Simulation summary

LiNi$_{2}$P$_{2}$ (I4/mmm) was studied in GGA-PBEsol, where its volume equals 12.6 Å³/atom. When it is measured, the volume is 13.04 Å³/atom (diffraction).
ThCr2Si2-type Ir$_{2}$LaSi$_{2}$ was studied in GGA-PBEsol, where its volume equals 17.2 Å³/atom. In the lab, it shows a volume of 17.18 Å³/atom (diffraction).
CuF$_{5}$K (P$\bar{1}$) was studied in r²SCAN, where its volume equals 13.8 Å³/atom.
Within GGA-PBEsol, NaN3 (R-3m) is found to have a volume of 14.6 Å³/atom.